Formula  Space group  Functional  Bulk modulus [GPa]  experiment
cubic Cr2 Mo1  Fd-3m, No. 227  r2SCAN+rVV10  279  -
tetragonal Al2 Ca5 Sb1  I4/mcm, No. 140  r²SCAN  33  -
tetragonal Mg1 N4 Zr3  I4/mmm, No. 139  r²SCAN  240  -
TiRuAs  P-62m  r2SCAN+rVV10  213  -
tetragonal Ag3 Al4 La2 Mg1  P-4m2, No. 115  r²SCAN  75  -
tetragonal Al3 Cu1 Sc4  P4/mmm, No. 123  r²SCAN  84  -
Ni5Pt3  P4/mmm  r²SCAN  228  -
hexagonal Cu2 In1 Zr1  P6_3/mmc, No. 194  r²SCAN  128  -
KTmZrSe4  P-1  r2SCAN+rVV10  30  -
triclinic titanium niobate  P1, No. 1  r²SCAN  167  -
orthorhombic Cr1 Cs1 F6 Mn1  Imma, No. 74  r2SCAN+U  51  -
triclinic C13H10Cl2O3S  P-1, No. 2  r2SCAN+rVV10  12  -
tetragonal Ir4 Ni1 W5  P4/mmm, No. 123  r²SCAN  342  -
monoclinic Br3 H1 Mn4 Te2  P2_1, No. 4  r2SCAN+rVV10  17  -
alpha-MnMoO4-type chromium(III) vanadate  C2/m, No. 12  r2SCAN+U  163  CrVO4 (CrVO4-type, Cmcm): bulk modulus = 63 GPa
monoclinic Mn1 Pt2 Te6  C2/m, No. 12  r2SCAN+rVV10  36  -
orthorhombic N2 Te1 Zr2  Immm, No. 71  PET-OMat-S (machine-learned potential)  104  -
rhombohedral Al9 Ba1 Sr4  R-3m, No. 166  r²SCAN  45  -
monoclinic F4 Se3 Te1 Y4  Cm, No. 8  PBEsol  69  -
tetragonal Fe2 Ga4 Mg3 Te12  I-42m, No. 121  r2SCAN+rVV10  32  -
BaPdNiSi  R3m  MACE-MPA-0 (machine-learned potential)  65  -
scheelite hafnium germanate  -  r2SCANh  245  bulk modulus = 242 GPa (high-pressure angle-dispersive powder X-ray diffraction)
monoclinic Au8 Sn1 Zn2  C2/m, No. 12  MACE-MPA-0 (machine-learned potential)  102  -
Pd3In8Ga  Pm-3m  r²SCAN  76  -